* BaPbAu4S4 (C2): PBEsol, quasi-harmonic to first order PBEsol coefficient of linear thermal expansion (CLTE) at room temperature, averaged over the three axes 13.3 10⁻⁶/K, PBEsol mean coefficient of linear thermal expansion (CLTE) between 300 and 1000 K 13.6 10⁻⁶/K, average Grüneisen parameter at room temperature (PBEsol) 0.68
* YBe2Al2 (I4/mmm): PBEsol, quasi-harmonic to first order PBEsol coefficient of linear thermal expansion (CLTE) at room temperature, averaged over the three axes 10.6 10⁻⁶/K, PBEsol mean coefficient of linear thermal expansion (CLTE) between 300 and 1000 K 12.1 10⁻⁶/K, average Grüneisen parameter at room temperature (PBEsol) 1.32, αV BT (300 K, PBEsol) 2.90 MPa/K, αa at room temperature (PBEsol) 12.1 10⁻⁶/K, CTE along b at room temperature (PBEsol) 12.1 10⁻⁶/K
* CaBeF4 (calcium beryllium fluoride) (I4_1/a): PBEsol, quasi-harmonic to first order PBEsol coefficient of linear thermal expansion (CLTE) at room temperature, averaged over the three axes 16.2 10⁻⁶/K, PBEsol mean coefficient of linear thermal expansion (CLTE) between 300 and 1000 K 18.3 10⁻⁶/K, average Grüneisen parameter at room temperature (PBEsol) 1.39
* Ac2 As2 O3 Ti2 (I4/mmm): PBEsol, quasi-harmonic to first order PBEsol coefficient of linear thermal expansion (CLTE) at room temperature, averaged over the three axes 8.3 10⁻⁶/K, PBEsol mean coefficient of linear thermal expansion (CLTE) between 300 and 1000 K 9.0 10⁻⁶/K, average Grüneisen parameter at room temperature (PBEsol) 1.08
* Na-Pd-In compound NaPdIn4 (Pmma): PBEsol, quasi-harmonic to first order PBEsol coefficient of linear thermal expansion (CLTE) at room temperature, averaged over the three axes 23.0 10⁻⁶/K, average Grüneisen parameter at room temperature (PBEsol) 1.88, αV BT (300 K, PBEsol) 3.33 MPa/K
* ZrRh2P2 (zirconium rhodium phosphide) (P-3m1): PBEsol, quasi-harmonic to first order PBEsol coefficient of linear thermal expansion (CLTE) at room temperature, averaged over the three axes 7.8 10⁻⁶/K, PBEsol mean coefficient of linear thermal expansion (CLTE) between 300 and 1000 K 8.6 10⁻⁶/K, average Grüneisen parameter at room temperature (PBEsol) 1.83, αV BT (300 K, PBEsol) 4.42 MPa/K
* Ni1 P3 Si2 (Imm2): PBEsol, quasi-harmonic to first order PBEsol coefficient of linear thermal expansion (CLTE) at room temperature, averaged over the three axes 3.4 10⁻⁶/K, PBEsol mean coefficient of linear thermal expansion (CLTE) between 300 and 1000 K 4.6 10⁻⁶/K, average Grüneisen parameter at room temperature (PBEsol) 0.56, αV BT (300 K, PBEsol) 1.13 MPa/K
* Pa3ZrS4 (protactinium zirconium sulfide) (Pm-3m): PBEsol, quasi-harmonic to first order PBEsol coefficient of linear thermal expansion (CLTE) at room temperature, averaged over the three axes 7.6 10⁻⁶/K, PBEsol mean coefficient of linear thermal expansion (CLTE) between 300 and 1000 K 8.6 10⁻⁶/K, average Grüneisen parameter at room temperature (PBEsol) 1.71
* Li4B3N3Se2 (R32): PBEsol, quasi-harmonic to first order PBEsol coefficient of linear thermal expansion (CLTE) at room temperature, averaged over the three axes 25.6 10⁻⁶/K, average Grüneisen parameter at room temperature (PBEsol) 0.92, αa at room temperature (PBEsol) 2.7 10⁻⁶/K, CTE along b at room temperature (PBEsol) 2.7 10⁻⁶/K, αc (300 K, PBEsol) 71.4 10⁻⁶/K
* wurtzite BeO (P63mc): PBEsol, quasi-harmonic to first order PBEsol coefficient of linear thermal expansion (CLTE) at room temperature, averaged over the three axes 4.9 10⁻⁶/K, PBEsol mean coefficient of linear thermal expansion (CLTE) between 300 and 1000 K 8.2 10⁻⁶/K, average Grüneisen parameter at room temperature (PBEsol) 0.97 [measured: linear thermal expansion coefficient = 5.5 10⁻⁶/K (polycrystal, 293 K), Grüneisen parameter = 1.27 (bromellite, 298 K)]
* antiperovskite Ho3AlC: PBEsol, quasi-harmonic to first order PBEsol coefficient of linear thermal expansion (CLTE) at room temperature, averaged over the three axes 7.5 10⁻⁶/K, PBEsol mean coefficient of linear thermal expansion (CLTE) between 300 and 1000 K 8.0 10⁻⁶/K, average Grüneisen parameter at room temperature (PBEsol) 1.11
* C1 Si1 Th3 (Cmcm): PBEsol, quasi-harmonic to first order PBEsol coefficient of linear thermal expansion (CLTE) at room temperature, averaged over the three axes 7.3 10⁻⁶/K, PBEsol mean coefficient of linear thermal expansion (CLTE) between 300 and 1000 K 7.9 10⁻⁶/K, average Grüneisen parameter at room temperature (PBEsol) 1.18
* MgBe2P2 (magnesium beryllium phosphide) (P-3m1): PBEsol, quasi-harmonic to first order PBEsol coefficient of linear thermal expansion (CLTE) at room temperature, averaged over the three axes 11.1 10⁻⁶/K, PBEsol mean coefficient of linear thermal expansion (CLTE) between 300 and 1000 K 13.0 10⁻⁶/K, average Grüneisen parameter at room temperature (PBEsol) 1.27, αV BT (300 K, PBEsol) 2.98 MPa/K
* Lu2HfO4S (Cmc21): PBEsol, quasi-harmonic to first order PBEsol coefficient of linear thermal expansion (CLTE) at room temperature, averaged over the three axes 7.2 10⁻⁶/K, PBEsol mean coefficient of linear thermal expansion (CLTE) between 300 and 1000 K 8.4 10⁻⁶/K, average Grüneisen parameter at room temperature (PBEsol) 1.32
* Tb-Rh-In compound TbRhIn (P-62m): PBEsol, quasi-harmonic to first order PBEsol coefficient of linear thermal expansion (CLTE) at room temperature, averaged over the three axes 10.2 10⁻⁶/K, PBEsol mean coefficient of linear thermal expansion (CLTE) between 300 and 1000 K 10.5 10⁻⁶/K, average Grüneisen parameter at room temperature (PBEsol) 1.66, αV BT (300 K, PBEsol) 3.31 MPa/K
* otavite (CdCO3) (R-3c): PBEsol, quasi-harmonic to first order PBEsol coefficient of linear thermal expansion (CLTE) at room temperature, averaged over the three axes 8.3 10⁻⁶/K, PBEsol mean coefficient of linear thermal expansion (CLTE) between 300 and 1000 K 9.5 10⁻⁶/K, average Grüneisen parameter at room temperature (PBEsol) 0.98, αV BT (300 K, PBEsol) 2.30 MPa/K [measured: linear thermal expansion coefficient = 22.7 10⁻⁶/K (otavite, along c, 293 to 593 K)]